Calculated properties

formula & symmetry & case & functional & remark & result & expt. \\
\hline
dibismuth trimolybdenum dodecaoxide & P2$_1$/c & substitutional chlorine impurity at the oxygen site (Cl$_{O}$), Wyck. 4e, frac. coords 0.38 0.21 0.43, defect's lowest-energy growth limit & r2SCAN with HSE06 band edges & further charges may be stable & formation energy E$_f$ of the defect with charge +1 for a Fermi level at the top of the valence band -1.43 eV; formation energy E$_f$ of the defect with charge 0 for a Fermi level at the top of the valence band 1.43 eV & - \\
VMoCu$_{14}$ & Imm2 & - & PET-OMat-S (machine-learned potential) & - & lowest zone-center optical phonon frequency (negative if imaginary) 84.58 cm⁻¹ & - \\
TaMnSi & Pnma & - & r2SCAN & - & occupation n_5d per Ta atom 4.2; E$_F$-referenced center of mass of the occupied Ta 5d partial DOS -2.86 eV; occupation n_3d per Mn atom 5.9; E$_F$-referenced center of mass of the occupied Mn 3d partial DOS -2.30 eV; occupation n_3p per Si atom 3.1; E$_F$-referenced center of mass of the occupied Si 3p partial DOS -4.11 eV & - \\
ordered Ca$_{0.5}$Sr$_{0.5}$ZnSn & P-3m1 & - & r2SCAN & - & formation energy from the elements -0.60 eV atom⁻¹ & - \\
CsCeSeS & P-6m2 & - & r2SCAN+rVV10 & - & selenium electric field gradient (V$_{zz}$) 0.88 ×10²¹ V/m²; EFG asymmetry (Se) 0.00; sulfur electric field gradient (V$_{zz}$) 0.066 ×10²¹ V/m²; EFG asymmetry (S) 0.00; S quadrupolar coupling magnitude 0.111 MHz; S NQR frequency ν$_{NQR}$ (highest line) 0.056 MHz & - \\
Ta4NiP & P4/mcc & (100) surface, ending in P over Ta and, on the other side, ending in Ta over Ta and Ni & r2SCAN & - & mean surface excess energy per unit area 2.78 J/m2; average of the principal surface stresses (mean of both faces, tension positive) 3.0 N/m & - \\
PbNiUO$_6$ & P312 & - & r2SCAN+U & - & total magnetic moment per atom 0.00 μ_B/atom & - \\
Ca2BiF & Cmcm & - & r2SCAN & - & formation energy from the elements -2.26 eV atom⁻¹ & - \\
pyrochlore sodium metaantimonate & - & - & r2SCAN & - & mean atomic volume 13.5 Å³ per atom & volume 13.27 Å³/atom (diffraction) \\
HfAgAu & I4mm & - & r2SCAN & - & total magnetic moment per atom 0.10 μ_B/atom & - \\
Ra$_2$CaRuO$_6$ & Fm-3m & - & r2SCAN & - & reflectance at a wavelength of 450 nm 25 %; reflectance at a wavelength of 550 nm 26 %; reflectance at a wavelength of 633 nm 24 %; reflectance at a wavelength of 650 nm 23 % & - \\
MgZn$_2$Se$_2$Te & P3m1 & - & PBEsol & - & calculated direct gap E$_g$,dir 0.368 eV & - \\
BaSr$_2$F$_6$ & I4/mmm & fluorine vacancy (V$_{F}$), 4d position, fractional coordinates 0, 0.5, 0.25, optimal growth conditions for forming this defect & r2SCAN with HSE06 band edges & further charges may be stable & formation energy E$_f$ of the defect with charge +1 for a Fermi level at the top of the valence band -6.38 eV; formation energy E$_f$ of the defect with charge 0 for a Fermi level at the top of the valence band 0.66 eV; formation energy E$_f$ of the defect with charge -1 for a Fermi level at the top of the valence band 9.04 eV & - \\
Zn7IrO4(O2)6 & P1 & - & HSE06 & - & calculated bandgap energy 1.46 eV & - \\
Tl₄La₃CeSe₈ & #166 & - & r2SCAN+rVV10 & - & total magnetic moment per atom 0.06 μ_B/atom & - \\
Li$_2$PbGeO$_4$ & Pmn2$_1$ & - & HSE06 & - & calculated bandgap energy 4.41 eV & - \\
Sr3V2O8 & R-3m & - & DD-PBE0 & - & calculated direct gap E$_g$,dir 6.259 eV & optical gap 3.75 eV (powder, diffuse reflectance edge) \\
AcSCl & F-43m & +1% biaxial strain parallel to (111), zero out-of-plane strain & PET-OMat-S (machine-learned potential) & - & E$_{strain}$ 2.190 meV per atom; mean in-plane stress σ$_∥$ (positive = tensile) 1.160 GPa & - \\
Fr$_2$NbSeICl$_4$ & I4mm & - & r2SCAN & - & one-third of the trace of the high-frequency dielectric tensor 3.427; polarization-averaged long-wavelength refractive index 1.851 & - \\
Bi$_2$Zn$_2$Mn$_3$In$_4$Te$_8$ & Pmm2 & - & HSE06 & - & calculated smallest direct band-gap energy E$_g$,dir 0.75 eV & - \\
LaZrTa3O11 & C2 & - & r2SCAN & - & calculated smallest direct band-gap energy E$_g$,dir 3.98 eV; calculated band gap with SOC 3.75 eV & - \\
stishovite (silicon(IV) oxide) & - & - & non-SCC DFTB (tight binding) & - & total energy with respect to the P3121 structure 164.2 meV per atom & - \\
SrMgAg$_2$ & Pnma & - & r2SCAN & - & total magnetic moment per atom 0.00 μ_B/atom & - \\
film of Cmce P(010) on R-3c InF$_3$(0001) & - & - & r2SCAN+rVV10 & - & work of separation (WoS) 0.08 J/m2; shortest interatomic distance across the interface 2.65 Å; interfacial dipole -0.98 eV & - \\